DFT results

[DFT-r2SCAN] Y₂GeP in Cmcm, No. 63: unscreened Drude ħω_p = 2.85 eV, minimum Drude plasma frequency over polarization directions = 2.25 eV, lowest bulk plasmon energy = 15.91 eV, solar absorptance of an opaque sample = 59 %, VLT (10 nm film) = 39 %, width of the hyperbolic region = 0.00 eV
[DFT-PBE] LaCuOSe in P4/nmm, No. 129: V/N = 18.4 Å³/atom [expt.: volume = 18.19 Å³/atom (diffraction)]